Calculated properties

| Compound | Symmetry | Case | experiment | Method | Remark | Result |
|---|---|---|---|---|---|---|
| Ag2Sc2TiS6 | P-31m | - | - | r2SCAN+SOC | The undoped crystal's own electrons and holes change the coefficient by 10 μV/K or more up to 10¹⁸ per cm³ at 600 K and up to 10¹⁹ at 900 K, and the second set's often at heavier doping and lower temperature too. Those values hang on the gap, and on giving electrons and holes the same relaxation time. r2SCAN usually makes a gap too narrow. HSE06 gives these bands a gap of 1.23 eV | Seebeck coefficient S of the undoped material at 600 K 253 μV/K; Seebeck coefficient S of the undoped material at 900 K 237 μV/K |
| Cu2AlBSe4 | I-4 | (101) surface plane | - | r²SCAN | - | surface energy per unit area 0.38 J/m^2 |
| BaGaF6 | R-3m | - | - | r²SCAN | metallic, and in good metals electrons carry most of the heat | bulk-to-shear modulus ratio 4.74; P-wave velocity V_P 4.06 km s⁻¹; transverse sound velocity 1.65 km s⁻¹; average elastic wave velocity v_m 1.87 km s⁻¹; Debye temperature θ_D 230 K; amorphous limit of the lattice thermal conductivity 0.70 W m-1 K-1 |
| cadmium sulfide | R3m | at a pressure of 4.5 GPa | CdS (F-43m) at ambient pressure: volume 24.81 Å³/atom (diffraction) | Stillinger-Weber (force field) | - | mean atomic volume 23.2 Å^3/atom |
| Y2TaC2 | C2/c | - | - | r²SCAN | - | reflectance at 450 nm 34 %; reflectance at 550 nm 33 %; reflectance at 633 nm 36 %; reflectance at 650 nm 38 % |
| GaAl3P2Sb2 | R3m | - | - | PBEsol | - | frequency of the lowest Γ-point optical mode (negative values denote imaginary frequencies) 40.75 cm⁻¹ |
| MnPd3 | Fm-3m | - | - | r²SCAN | - | enthalpy of formation -0.29 eV/atom |
| Ba3In2Te4 | P-3m1 | missing Te atom (v_Te) | - | r2SCAN+rVV10, against HSE06's band edges | - | donor ionization energy 0.82 eV; deepest defect level measured from the nearest band edge 0.46 eV |